Simulation summary

| Crystal | Space group | Theory | E_form [eV/atom] | observed |
|---|---|---|---|---|
| ZrTe | P4/nmm | r2SCAN+rVV10 | -1.02 | - |
| RbClO3 | R3m | optB88-vdW | -0.88 | formation enthalpy -392.4 kJ/mol (298 K) |
| ordered Al0.5Ga0.5N | P21/m | RPA@r2SCAN | 0.11 | - |
| Ba8V7O22 | R-3m | DFT (r2SCAN) | -3.04 | - |
| Cs2CrVBr6 | C2/m | r2SCAN+U+rVV10 | -1.53 | - |
| NaCl-type ScP | - | AM05 | -1.51 | formation enthalpy -343 kJ/mol (298 K, Knudsen effusion at 1767-2209 K) |
| V5SbO15 | P4/n | r2SCAN+rVV10 | -2.29 | - |
| Zn6STe5 | C222 | PET-OMAD-S (machine-learned potential) | -0.45 | - |